Calculated properties

CrMoAs4 (P-6m2), superlattice period 1 + 1
functional: MACE-MPA-0 (machine-learned potential)
remark: doubtful: it relaxed to a cell whose proportions differ from the given one's by over 8%
V/N: 18 Å^3/atom

BaZn4Si3 (P4/mmm)
functional: optB88-vdW
V/N: 19 Å^3/atom

ErPtSn (P-62m)
functional: DFT (r2SCAN)
V/N: 21 Å^3/atom

BeAl2SiN4 (I-42m)
functional: DFT (r2SCAN)
V/N: 9 Å^3/atom

CdGaF6 (R-3)
functional: r2SCAN+SOC
V/N: 13 Å^3/atom

Cs2Cr2O7 (C2/c)
functional: DFT (r2SCAN)
V/N: 20 Å^3/atom

GaSeS (P-1)
functional: DFT (LDA)
V/N: 22 Å^3/atom

BaRu2Sb2 (I4/mmm)
functional: HISS
V/N: 24 Å^3/atom

MgGa2SnN4 (I-42m)
functional: DFT-PBEsol
V/N: 13 Å^3/atom

Nb5Fe (P4/mmm)
functional: r2SCAN+rVV10
V/N: 17 Å^3/atom

PrLuSe3 (Cmcm)
functional: rev-vdW-DF2
V/N: 26 Å^3/atom
measured: volume = 25.67 Å³/atom (193 K, diffraction)

Ca2CuAgCoO2S2 (I-4m2)
functional: PET-OMat-S (machine-learned potential)
V/N: 15 Å^3/atom